Simulation summary

## Y3Ru2Ga (space group #123)
r²SCAN results
ε_2 at 0.5 eV excluding the intraband (Drude) term: 19
ε_2 at 0.75 eV excluding the intraband (Drude) term: 14
ε_2 at 1 eV excluding the intraband (Drude) term: 12
ε_2 at 1.25 eV excluding the intraband (Drude) term: 23
ε_2 at 1.5 eV excluding the intraband (Drude) term: 21
ε_2 at 2 eV excluding the intraband (Drude) term: 14

## Y4Ni3Pd (space group Pm)
r²SCAN results
plasma energy ħω_p: 3.48 eV
Fermi-surface rms average of v_F: 3.52 ×10⁵ m/s
ρλ: 15.5 ×10⁻¹⁶ Ω m²
smallest principal plasma frequency: 2.71 eV
maximum Drude plasma frequency: 3.94 eV
resistivity scaling figure of merit ρλ for the best axis: 12.6 ×10⁻¹⁶ Ω m²

## MgB7 (space group Imma)
r²SCAN results
average volume per atom: 7.9 Å³/atom
expt.: volume = 7.95 Å³/atom (293 K, diffraction)

## RbTl2PbBr5 (space group #71)
r²SCAN+rVV10 results
principal EFG component V_zz at the Rb site: 1.05 ×10²¹ V/m²
asymmetry parameter η of the Rb EFG tensor: 0.92
absolute value of eQV_zz/h at the rubidium nucleus: 3.38 MHz
highest zero-field quadrupole resonance frequency of the Rb nuclei: 1.91 MHz
principal EFG component V_zz at the Tl site: -11.1 ×10²¹ V/m²
asymmetry parameter η of the Tl EFG tensor: 0.83